Calculated properties

crystal, symmetry, experiment, functional, remark, enthalpy of formation [eV/atom]
SrLa2Sc2O7, No. 139, -, r²SCAN, -, -3.65
ordered Sr0.25Ca0.75Sb, No. 189, -, r²SCAN, -, -1.11
FeSc4Cl5, P42/nnm, -, r²SCAN, -, -1.75
IrF3, No. 167, formation enthalpy -1013 kJ/mol for Ir2F6 (0 K), SevenNet-l3i5 (machine-learned potential), -, -1.31
CGe2Si2, No. 160, -, HSE, doubtful: it includes the strain energy of another functional's geometry, 0.44
Sr2YCrO5, No. 113, -, r2SCAN+U, -, -3.15
Ti4VO5, No. 12, -, r²SCAN, -, -2.68
HfRh6SiP3, No. 174, -, r²SCAN, -, -0.92
SrPt2AlSn, No. 129, -, r²SCAN, -, -0.93
Pd(IO3)2, Pbca, -, r2SCAN+rVV10, -, -0.35
Li2Fe(CO3)2, No. 14, -, r²SCAN, -, -1.71
MnNi6Rh, No. 123, -, r²SCAN, -, -0.08